DFT results

[r2SCAN+U] KNiO2 (P-1, triclinic): volume per atom = 14.8 Å³/atom
[r2SCAN+rVV10] ZnV2Te4 (I41/amd): volume per atom = 26.2 Å³/atom
[AM05] In3PO7 (R3m): volume per atom = 14.0 Å³/atom
[PET-OMAD-S (machine-learned potential)] RbScSe2 (R3m, rhombohedral): volume per atom = 26.7 Å³/atom
[GGA-PBEsol] InGaPAs (Pmm2, orthorhombic), uniaxial strain ε = -1.2% along [001]: volume per atom = 23.8 Å³/atom
[r2SCAN+rVV10] Na2HgCdBr6 (R3): volume per atom = 28.5 Å³/atom
[r²SCAN] Ce3Pu2TaN6 (C2/m): volume per atom = 14.5 Å³/atom
[r²SCAN] Li4MnNbW2O12 (P1, triclinic): volume per atom = 10.2 Å³/atom
[r²SCAN] Sc3AlN (Cmmm, orthorhombic): volume per atom = 17.3 Å³/atom
[GGA-PBEsol] CrSi (P213, cubic), uniaxial strain ε = -4.5% along [110]: volume per atom = 11.5 Å³/atom [lab value: unstrained CrSi (P213): volume = 12.33 Å³/atom (diffraction)]
[r²SCAN] HfAs2 (I4/mcm, tetragonal): volume per atom = 19.4 Å³/atom
[r²SCAN] SrV2O6 (C2/m, monoclinic): volume per atom = 13.1 Å³/atom [lab value: SrV2O6 (Pnma): volume = 12.49 Å³/atom (diffraction)]
[PET-OMat-S+D3(BJ) (machine-learned potential)] CaAu2SiSe4 (I222, orthorhombic): volume per atom = 24.6 Å³/atom
[r²SCAN] SrMg6Zn3 (P21/m, monoclinic): volume per atom = 22.2 Å³/atom
[r²SCAN] Ni2IrSi (P4/mmm, tetragonal): volume per atom = 11.7 Å³/atom
[r²SCAN] CaNiRuAs2 (I-4m2, tetragonal): volume per atom = 17.9 Å³/atom